Calculated properties

Measurements on SnCoTa (F-43m) find a thermal conductivity of 5.7 W/(m K) (300 K, less the electrons' part). r2SCAN+rVV10 predicts that half-Heusler SnCoTa (temperature: 300) has a lattice thermal conductivity along the most conductive direction at room temperature (BTE, r2SCAN) of 24.61 W/m-K, a r2SCAN-BTE orientationally averaged lattice thermal conductivity at room temperature in the isotopically pure limit of 25.16 W/m-K, a r2SCAN BTE 4ph share of heat-carrying phonon scattering at room temperature of 3.0 %, a cutoff MFP giving half of the total lattice thermal conductivity at room temperature by the BTE with the r2SCAN meta-GGA of 56.1 nm, a lattice contribution to the thermal conductivity along a at room temperature (Boltzmann transport, r2SCAN functional) of 24.61 W/m-K and a r2SCAN lattice thermal conductivity κL in the b direction at room temperature from the phonon Boltzmann equation of 24.61 W/m-K.
r2SCAN+rVV10 gives Mo2O3 (P4/mbm) (temperature: 300, grain: 20) (remark: without scattering by electrons; metallic, and in good metals electrons carry most of the heat; the lattice part leaves out scattering by electrons, so may be too high) a lattice thermal conductivity along the most conductive direction at room temperature (BTE, r2SCAN) of 22.24 W/m-K, a r2SCAN-BTE orientationally averaged lattice thermal conductivity at room temperature in the isotopically pure limit of 14.63 W/m-K, a lattice contribution to the thermal conductivity along a at room temperature (Boltzmann transport, r2SCAN functional) of 10.10 W/m-K, a r2SCAN lattice thermal conductivity κL in the b direction at room temperature from the phonon Boltzmann equation of 10.10 W/m-K and a κL,c(300 K) from DFT (r2SCAN) + phonon BTE of 22.24 W/m-K.
DFT-r2SCAN gives V2CaO6 (C2/m) a lattice thermal conductivity along the most conductive direction at room temperature (BTE, r2SCAN) of 6.88 W/m-K.
DFT-r2SCAN gives ZnPt2O5 (Pmn21) (temperature: 300) a lattice thermal conductivity along the most conductive direction at room temperature (BTE, r2SCAN) of 53.13 W/m-K, a r2SCAN-BTE orientationally averaged lattice thermal conductivity at room temperature in the isotopically pure limit of 28.51 W/m-K, a r2SCAN BTE 4ph share of heat-carrying phonon scattering at room temperature of 7.7 %, a cutoff MFP giving half of the total lattice thermal conductivity at room temperature by the BTE with the r2SCAN meta-GGA of 102.4 nm, a lattice contribution to the thermal conductivity along a at room temperature (Boltzmann transport, r2SCAN functional) of 53.13 W/m-K and a r2SCAN lattice thermal conductivity κL in the b direction at room temperature from the phonon Boltzmann equation of 11.71 W/m-K.